BCdO3Rb in P213, No. 198 by HSE06 -> volume 16.8 Å³/atom
HfZr3Al2C2 in P3m1 by GGA-PBEsol -> phonon-limited resistivity at 300 K 18.3 μΩ cm
ordered Ge0.25Si0.75 in P3m1, No. 156, -1.6% biaxial strain in the (0001) plane by AM05 -> volume 20.2 Å³/atom
c-boron nitride by GGA-PBEsol -> mean lattice thermal conductivity at 300 K 885.6 W/(m K), mean lattice thermal conductivity at 300 K with a single isotope of each element 1882 W/(m K); vs experiment: thermal conductivity 600 W/(m K) (cubic, polycrystal)
Ag3TiS4 in P-43m by GGA-PBEsol -> calculated band gap 0.00 eV
LuO2Rb in R-3m, No. 166 by r²SCAN+rVV10 -> formation energy -3.02 eV/atom
Cs2F6LiSc in Fm-3m, No. 225 by HSE06 -> formation energy -3.42 eV/atom
BaP2Zn2 in P-3m1, No. 164 by GGA-PBE -> volume 22.4 Å³/atom; vs experiment: BaP2Zn2 (I4/mmm): volume 21.37 Å³/atom (diffraction)